## Bi₂CaMg₃N₆ in P1
HISS+SOC results
calculated E_gap: 2.28 eV

## delafossite CoPdO2 in R-3m
HSE06 hybrid DFT results
calculated E_gap: 0.00 eV
measured: band gap 0 eV (delafossite, metallic, no gap)

## C₃Fe₂Y₂ in C2/m
r2SCAN meta-GGA results
calculated E_gap: 0.00 eV

## AuCo₂Cu₂In in P3m1
DFT-LDA results
calculated E_gap: 0.00 eV

## RbMgGaF6 in Imma
HSE06 hybrid DFT results
calculated E_gap: 7.97 eV

## Ga6AlInAs6Sb2 in Pm
vdW-DF3-opt2 results
calculated E_gap: 0.00 eV

## GaIn₃S₃Te in Pm
DSH results
calculated E_gap: 1.95 eV

## F₂₄Ga₄Mg₄NORb₃ in Cm
HSE06 hybrid DFT results
calculated E_gap: 4.09 eV

## Cd₂₃Mg₈Se₃₂Sr in P-42m
HSEsol results
calculated E_gap: 1.98 eV

## Se₂Zr in R-3m
HSE06 hybrid DFT results
calculated E_gap: 0.89 eV
measured: Se2Zr (P-3m1): band gap 1.18 eV

## Cu₂HfRb₂Te₄ in C222
HSE06 hybrid DFT results
calculated E_gap: 1.95 eV

## Mn₈O₂₉Sr₁₆ in P1
HSE06 hybrid DFT results
calculated E_gap: 2.66 eV

## Ir₄LaY in F-43m
HSE06 hybrid DFT results
calculated E_gap: 0.00 eV

## NiS₃TlU in Cmcm
HSE06 hybrid DFT results
calculated E_gap: 1.81 eV

## CuN₃Si₂ in Cmc2₁
HSE06 hybrid DFT results
calculated E_gap: 3.44 eV

## BaCu₂SSe₃Sn in P1
HSE06 hybrid DFT results
calculated E_gap: 1.75 eV
measured: BaCu2SSe3Sn (P31): band gap 1.55 eV

## 1T-Se₂V
r2SCAN+D3(BJ) results
calculated E_gap: 0.00 eV

## HfMgN₂ in R-3m
HSE06 hybrid DFT results
calculated E_gap: 2.16 eV

## AgNO₂ in Imm2
HSE06 hybrid DFT results
calculated E_gap: 2.66 eV

## bixbyite-type Ni₂O₃
HSE06 hybrid DFT results
calculated E_gap: 0.00 eV

## CuMgO₂ in I4₁/amd
r2SCAN+U results
calculated E_gap: 2.04 eV

## V2CrFe in Fm-3m
revTPSS results
calculated E_gap: 0.00 eV

## La₄N₁₀W₃ in I4/mmm
HSE06 hybrid DFT results
calculated E_gap: 0.00 eV

## Cs2PbO3 in Cmcm
r2SCAN meta-GGA results
calculated E_gap: 2.05 eV

## Ba2Au2HgH6 in C2/m
HSE06 hybrid DFT results
calculated E_gap: 1.13 eV

## MgN₆Ti₅ in C2/m
HSE06 hybrid DFT results
calculated E_gap: 0.00 eV

## Ca₂O₉Ti₅ in Pmm2
r2SCAN+U results
calculated E_gap: 0.34 eV

## CsPtNpO6 in Imma
HSE06 hybrid DFT results
calculated E_gap: 0.00 eV

## Ti2CTe in R3m
r2SCAN meta-GGA results
calculated E_gap: 0.00 eV

## Pt7NiGe4 in C2/m, on the lattice of Co7NiGe4
HSE06 hybrid DFT results
remark: doubtful: it relaxed to a cell whose proportions differ from the given one's by over 8%
calculated E_gap: 0.00 eV

## InSiTe₃ in R-3
HSE06 hybrid DFT results
calculated E_gap: 1.33 eV

## FeO₁₂Pu₃Rb₂ in C2/m
HSE06 hybrid DFT results
calculated E_gap: 2.16 eV